We ran HSE06 hybrid DFT on AlSc3Te6 (Cmc21, orthorhombic) and found that its calculated E_g (direct) is 1.37 eV, its calculated electronic band gap E_g with SOC included is 1.27 eV and its calculated minimum direct band gap with spin-orbit coupling is 1.27 eV.

We ran HSE06 hybrid DFT on BiLa3Te3 (R-3, rhombohedral) and found that its calculated E_g (direct) is 0.91 eV, its calculated electronic band gap E_g with SOC included is 0.49 eV and its calculated minimum direct band gap with spin-orbit coupling is 0.50 eV.

When AlMoB2O6 (R-3, rhombohedral) is calculated with HSE06 hybrid DFT, the calculated E_g (direct) is 3.94 eV, the calculated electronic band gap E_g with SOC included is 3.77 eV, the ρ_calc is 4.49 g/cc and the energy relative to the most stable decomposition products is 12 meV atom⁻¹.

We ran HSE06 hybrid DFT on ordered Sn0.5Ge0.5Se (Pmn21, orthorhombic) and found that its calculated E_g (direct) is 1.40 eV, its calculated electronic band gap E_g with SOC included is 0.91 eV and its calculated minimum direct band gap with spin-orbit coupling is 1.38 eV.

We ran HSE06 hybrid DFT on ordered In0.25Ga0.75N (Cm, monoclinic) and found that its calculated E_g (direct) is 2.21 eV, its calculated electronic band gap E_g with SOC included is 2.21 eV, its ρ_calc is 6.39 g/cc and its energy relative to the most stable decomposition products is 72 meV atom⁻¹. In experiments on In0.25Ga0.75N (alloy, wurtzite, P63mc), the band gap is 2.71 eV (film, spectroscopic ellipsometry). In experiments on In0.25Ga0.75N (alloy, P63mc), the band gap is 2.55 eV (film, 105 nm, 295 K, optical transmission).

We ran HSE06 hybrid DFT on Pb2CdB2O6 (C2/m, monoclinic) and found that its calculated E_g (direct) is 4.01 eV, its calculated electronic band gap E_g with SOC included is 3.29 eV and its calculated minimum direct band gap with spin-orbit coupling is 3.70 eV.

When MnLi2H5 (Pmn21, orthorhombic) is calculated with HSE06 hybrid DFT, the calculated E_g (direct) is 1.51 eV.

We ran HSE06 hybrid DFT on CdBa2AsP (Cmc21, orthorhombic) and found that its calculated E_g (direct) is 1.29 eV and its calculated electronic band gap E_g with SOC included is 1.27 eV.

We ran G0W0 from r²SCAN, plus r²SCAN's shift by spin-orbit coupling on Na2CdGe2S6 (Cc) (on the r2SCAN structure) and found that its calculated E_g (direct) is 4.07 eV.

We ran HSE06 hybrid DFT on Ti2MgO4 (Imma, orthorhombic) and found that its calculated E_g (direct) is 2.26 eV.

We ran GW (G0W0 from r²SCAN) on Cd2MgSe2S (Cmc21, orthorhombic) and found that its calculated E_g (direct) is 2.90 eV, its spectral weight of the quasiparticle peak at the VBM is 0.78, its renormalisation factor Z at the conduction-band minimum is 0.81, its calculated electronic band gap E_g with SOC included is 2.82 eV and its calculated minimum direct band gap with spin-orbit coupling is 2.82 eV.

When Cs2GeS3 (C2/m) is calculated with r²SCAN+rVV10, the calculated E_g (direct) is 2.88 eV.

When MnSr2N3 (Cmce, orthorhombic) is calculated with HSE06 hybrid DFT, the calculated E_g (direct) is 1.65 eV.

When Ba3Al2N4 (C2/c) is calculated with HSE06 hybrid DFT, the calculated E_g (direct) is 2.39 eV and the calculated electronic band gap E_g with SOC included is 2.26 eV.

When ScMgCuSe3 (Cmcm, orthorhombic) is calculated with HSE06 hybrid DFT, the calculated E_g (direct) is 1.55 eV and the calculated electronic band gap E_g with SOC included is 1.45 eV.

When Ca2PF (Pmmn) is calculated with r2SCAN meta-GGA, the calculated E_g (direct) is 1.45 eV.